First-principles data

Formula; Space group; Case; Theory; Result; observed
Nd₂O₂S; P-3m1; -; r²SCAN; volume per atom 19 Å³/atom; volume 18.31 Å³/atom (diffraction)
ZnB₃O₄(OH)₃; P2₁/c; -; r²SCAN; "formation energy relative to the convex hull 1 meV per atom; atomization energy per atom 5.34 eV per atom; density 2.88 g cm⁻³"; -
La2Zn4GaSi3; P-4m2; -; r²SCAN; "average volume of lanthanum atoms by Bader partitioning 22.1 Å³; average volume of zinc atoms by Bader partitioning 15.5 Å³; average volume of gallium atoms by Bader partitioning 18.4 Å³; average volume of silicon atoms by Bader partitioning 21.3 Å³"; -
Tl₂IrF₆; P-3m1; -; r²SCAN; "formation energy relative to the convex hull 0.0 meV per atom; atomization energy per atom 3.74 eV per atom; density 8.07 g cm⁻³; SOC-corrected formation energy -1.880 eV per atom"; -
Cu₅Zn₂Ge; I4/mmm; -; r²SCAN; "number of electrons in occupied 3d states per Cu atom 9.8; centroid of the occupied Cu 3d PDOS (E_F = 0) -3.49 eV; number of electrons in occupied 3d states per Zn atom 10; centroid of the occupied Zn 3d PDOS (E_F = 0) -7.92 eV; number of electrons in occupied 4s states per Ge atom 1.6; centroid of the occupied Ge 4s PDOS (E_F = 0) -9.16 eV"; -
RbTlSO₄; Cmcm; -; r²SCAN; ΔH_f -1.7 eV per atom; -
GeSb₂O₅; Pnma; -; the Wannier-Mott model (on r2SCAN's masses and permittivity); "exciton binding energy E_b (Wannier–Mott model) 0.274 eV; exciton radius in the hydrogenic Wannier-Mott model 5.2 angstrom"; -
BaPdTeO6; P312; self-trapped hole; r²SCAN; "trapping energy 0.37 eV; energy level above the valence band maximum 1.02 eV; distortion energy E_dist 0.65 eV; migration barrier 0.11 eV"; -